CaAu2Si2 [I4/mmm], pH: 7; a Pourbaix diagram (r2SCAN, with tabulated energies of ions and oxides); aqueous decomposition free energy ΔG_pbx at 1.23 V and pH 7 4.64 eV atom⁻¹; dissolved plus gaseous atom fraction on an O- and H-free basis (pH = 7, E = 1.23 V) 60 %; Pilling–Bedworth ratio for the O-containing solids formed at pH 7 and 1.23 V 0.0
Ni5Zr3Te6 [P31m], pH: 7; a Pourbaix diagram (r2SCAN+rVV10, with tabulated energies of ions and oxides); aqueous decomposition free energy ΔG_pbx at 1.23 V and pH 7 4.08 eV atom⁻¹; dissolved plus gaseous atom fraction on an O- and H-free basis (pH = 7, E = 1.23 V) 79 %; Pilling–Bedworth ratio for the O-containing solids formed at pH 7 and 1.23 V 0.4